First-principles data

Formula & Symmetry & System & Theory & Remark & Result & experimental value \\
\hline
CuSrF6 & R-3m, No. 166 & - & MS-PBEl & doubtful: it includes the strain energy of another functional's geometry & formation energy -2.1 eV per atom & - \\
Ba2ZnSi2O7 & C2/c & - & PBE+D3 & - & calculated E_g 4.2 eV & - \\
zinc-blende AlAs & F-43m, No. 216 & biaxial ε_∥ = -2%, (111) plane & PBEsol+D4 & - & minimum optical phonon frequency ω_min at the Γ point (imaginary modes negative) 369.7 cm^-1; mean electronic dielectric constant ε_∞ 9.317; direction-averaged n(0) 3.052; signed birefringence (n_ε − n_ω) 0.040 & unstrained AlAs (F-43m): electronic permittivity 8.16, refractive index 3 (at 827 nm, at about 1.5 eV) \\
PmCuOS & P4/nmm & - & r2SCAN & - & electron effective mass in the ab plane 0.35 mₑ; m_e* along c 0.58 mₑ & - \\
Ca2AlSn & P21/m & - & r2SCAN & - & spectral position of the reflectivity minimum 510 nm; reflectance R(λ_dip) 43 % & - \\
AlBO3 & Cmcm, No. 63 & - & DD-RSH-CAM & - & calculated lowest direct band-to-band transition energy minus band gap in DD-RSH-CAM 0.44 eV & - \\
Sr2GeO4 & Pna2_1, No. 33 & H_i center & r²SCAN, against HSE06's band edges & - & donor ionization energy 1.53 eV; depth of the deepest CTL from the closest band edge 1.53 eV; energy of the defect's acceptor level (E_VBM = 0) 3.94 eV; defect formation energy of the +1 hydrogen interstitial at the valence band edge with respect to gaseous H2 -2.24 eV & - \\
Pb3Sn3Si2 & P3m1, No. 156 & - & LDA & - & V/N 31 A^3/atom & - \\
Cr3O6H & Cm, No. 8 & - & HSE06 & - & calculated E_g 0.3 eV & - \\
ThLiCsBr6 & P-31c, No. 163 & - & r²SCAN + SOC & - & energy separation of the spin-split valence bands 0.00 meV; valence-band spin-splitting coefficient α 0.00 eV Å; spin-orbit-induced spin splitting in the conduction band 0.00 meV; spin-splitting coefficient α for conduction electrons 0.00 eV Å & - \\
Li2RbF3 & I4/mmm, No. 139 & - & r2SCAN & - & formation energy -3.1 eV per atom & - \\
Rh4Ni3 & Cm, No. 8 & - & r2SCAN & - & elastic constant C44 152 GPa; elastic constant C55 99.1 GPa; elastic constant C66 151 GPa; elastic constant C15 -25.5 GPa; elastic constant C25 -3.1 GPa; elastic constant C35 39.4 GPa & - \\
Bi5In4Sr5 & P4nc, No. 104 & - & r²SCAN+rVV10 & - & average atomic basin volume of strontium from Bader analysis 21.8 Å³; average atomic basin volume of indium from Bader analysis 29.3 Å³; average atomic basin volume of bismuth from Bader analysis 47.8 Å³ & - \\
Ga3IrScY2Ge2 & Amm2, No. 38 & - & r2SCAN & - & formation energy -0.9 eV per atom & - \\
Ga4Rh & P-42_1c, No. 114 & (001) surface, 9.7 Å thick film & OFR2 & doubtful & average DOS within approximately ±0.2 eV of the Fermi level 0.276 states/eV per atom & - \\
In3CuSb2Te2 & P-4m2, No. 115 & - & r²SCAN+rVV10 & - & formation energy -0.3 eV per atom & - \\